Calculations on Sc2Sr2O5 in P4/mmm (-3% uniaxial strain along [100]) with SevenNet-0 (machine-learned potential) yield a strain-induced change in total energy of -0.514 meV/atom and a uniaxial stress (+ tensile, − compressive) of 0.095 GPa.
Calculations on Ba2AsS3Br in Pnma with r²SCAN+rVV10 yield a mean Bader charge on barium atoms of 1.51 e, a mean Bader charge on arsenic atoms of 0.73 e, a mean Bader charge on sulfur atoms of -0.99 e and a mean Bader charge on bromine atoms of -0.79 e.
Calculations on antisite In on the Nb sublattice in InNbO4 (indium orthoniobate) in C2/m with HSE06 yield a trap level E_t − E_v (2-/-) of 2.14 eV and a trap depth E_c − E_t (2-/-) of 2.91 eV.
Calculations on free holes in SnHgCu2Se4 in Pmn2_1 with r²SCAN with spin–orbit coupling (remark: The undoped crystal's own electrons and holes change the coefficient by 10 μV/K or more up to 10¹⁹ per cm³ at 300 K, up to 10²⁰ at 600 K and up to 10²⁰ at 900 K, and the second set's often at heavier doping and lower temperature too. Those values, of which some even have their sign reversed, hang on the gap, and on giving electrons and holes the same relaxation time. r2SCAN can close a real gap) yield a maximum PF/τ at 300 K with a Seebeck coefficient of at least 100 μV/K in magnitude of 7.7 ×10¹⁰ W/(m K² s).
With r²SCAN+rVV10, we obtain for Zn2Sn2Sb3P in C2 an effective mass of electrons of 0.12 m_0.
With TPSS, we obtain for Ti3PbO7 in P2_1/m a theoretical band gap of 2.06 eV.
Calculations on Ni4PdFe in F-43m with r2SCAN yield a lowest q = 0 optical phonon frequency ν_opt (minus sign if imaginary) of 33.04 cm⁻¹.
Calculations on Cr4MnNiSe8 in F-43m with HSE06 (remark: doubtful) yield a magnetization M of 1.07 μB per atom.
With r2SCAN, we obtain for CoHf6P2 in P-62m an electric field gradient V_zz at Co of 9.25 ×10²¹ V/m², an electric field gradient asymmetry η at the cobalt nucleus of 0.00, a magnitude of the Co quadrupole coupling constant of 93.9 MHz, a highest Co NQR frequency of 20.1 MHz, an electric field gradient V_zz at P of -1.20 ×10²¹ V/m² and an electric field gradient asymmetry η at the phosphorus nucleus of 0.00.
With r2SCAN, we obtain for Zr2ON2 in Pnma an electron m* (∥ a) of 0.59 m_0, an electron m* (∥ c) of 0.62 m_0 and an effective electron mass in the b direction of 1.3 m_0.
Experimentally, CH4ON2 (P-421m) has a volume of 9.11 Å³/atom (293 K, diffraction). With r2SCAN, we obtain for urea (carbamide) in P-42_1m a volume per atom of 9.1 Å³/atom.
With r²SCAN+U, we obtain for NiPbF6 in R-3 a Pb RMS displacement per axis at 298 K of 0.089 Å, a Ni RMS displacement per axis at 298 K of 0.091 Å and a F RMS displacement per axis at 298 K of 0.122 Å.
Calculations on Mn4Mg3S8 in C2/m with r2SCAN yield a manganese 3d density of states at the Fermi energy per eV per manganese atom of 0.21 and a sulfur 3p density of states at the Fermi energy per eV per sulfur atom of 0.20.
With r2SCAN, we obtain for ZnCu2CoSc4 in R-3m an elastic constant C11 of 159 GPa, an elastic constant C12 of 62.3 GPa, an elastic constant C13 of 50.9 GPa, an elastic constant C33 of 163 GPa, an elastic constant C44 of 46.9 GPa and an elastic constant C14 of -9.5 GPa.
Calculations on Au5Cu2La4 in P2/m with r2SCAN yield a Drude plasma frequency of 3.49 eV, a Fermi velocity v_F (rms) of 3.92 ×10⁵ m/s, a figure of merit ρ_0λ of 17.2 ×10⁻¹⁶ Ω m², a minimum plasma energy ħω_p of 3.11 eV, a ħω_p (max) of 3.93 eV and a best-axis ρλ of 14.3 ×10⁻¹⁶ Ω m².
Experiment gives GaTe (C2/m) a volume of 29.94 Å³/atom (diffraction). Calculations on GaTe in R-3m with r²SCAN+D3(BJ) yield a volume per atom of 30.4 Å³/atom.
With r²SCAN with spin–orbit coupling, we obtain for C12H26Br2N2O2 in P-1 a spin splitting of the valence band of 0.00 meV, a spin-splitting parameter α of the valence band of 0.00 eV Å, an energy separation of the spin-split conduction bands of 0.00 meV and a conduction band spin splitting parameter α_c of 0.00 eV Å.
Calculations on Li2Pt(OH)6 (lithium hexahydroxyplatinate) in P-3 with r²SCAN+rVV10 and r²SCAN yield a ν of the strongest IR band of 3549 cm⁻¹, an I_IR of the strongest band of 4587 km/mol, a summed IR intensity ΣI_IR of 10256 km/mol and a max. polar LO freq. of 3632 cm⁻¹.
Calculations on CoCaH3 in Pm-3m with HSE06 yield a theoretical band gap of 3.67 eV.
With r²SCAN with spin–orbit coupling, we obtain for VCrNaSe4 in Pm a V orbital moment for magnetization along the b axis of -0.026 μ_B.
Calculations on SnEuSbO6 in P312 with r2SCAN yield a magnetisation μ_0M of 0.57 T.
Calculations on N on the Se site in GaIn2Cu3Se6 in C2 (site 4c at 0.23 0.13 -0.0, in the growth that favours it most) with r²SCAN with HSE06 band edges yield a formation energy with the Fermi level at midgap of 2.43 eV.
With r2SCAN, we obtain for ordered MgGe0.5Si0.5N2 in Pmn2_1 a volume per atom of 11.1 Å³/atom.
Calculations on C23H22O5 in P1 with r²SCAN+rVV10 yield an effective mass of electrons of 6.50 m_0.
With r2SCAN, we obtain for EuPd2Al3 in P6/mmm a 400–700 nm absorption cross section per volume of a sphere in water in the small-particle limit of 27 μm²/μm³ and a 700–1350 nm absorption cross section per volume of a sphere in water in the small-particle limit of 4.5 μm²/μm³.
With r²SCAN+rVV10, we obtain for NbS2Cl2 in C2/m (at 300 K) a frequency at which the normalised accumulated lattice thermal conductivity reaches 50% of 50 cm⁻¹ and a frequency at which the normalised accumulated lattice thermal conductivity reaches 90% of 110 cm⁻¹.
Calculations on Ge on the Si site in quartz (silicon(IV) oxide) in P3_221 with r2SCAN yield a trap level E_t − E_v (-/0) of 6.19 eV.
With r2SCAN, we obtain for Gd4Si3S12 in R3c (at 600 K) a lattice thermal conductivity along the a axis within a single 100 nm grain of 0.37 W m-1 K-1, an intragrain lattice thermal conductivity along b for a grain size of 100 nm of 0.37 W m-1 K-1 and a κ_L along c in a single 100 nm grain of 0.52 W m-1 K-1.
With r2SCAN, we obtain for ordered Cu3Ta0.5Nb0.5Se4 in F-43m a ⟨V_Bader⟩(Cu) of 15.0 Å3, a ⟨V_Bader⟩(Ta) of 14.3 Å3, a ⟨V_Bader⟩(Nb) of 14.0 Å3 and a ⟨V_Bader⟩(Se) of 30.7 Å3.
With HSE06, we obtain for the (001) surface of CuZn2InSe4 in I-42m (ending in half a plane of Zn over 2 Se, from the bulk band edges) a VBM depth below vacuum of 5.48 eV.
With r2SCAN, we obtain for Zn3Pt4YSr2 in P-4m2 a formation energy from the elements of -0.82 eV atom⁻¹.
Calculations on an ordered GeSe0.5S0.5(010) slab in Pmc2_1 (Ge-terminated, with S beneath) with r²SCAN+rVV10 yield an average surface stress (f_xx + f_yy)/2 (positive in tension) of 0.4 N/m.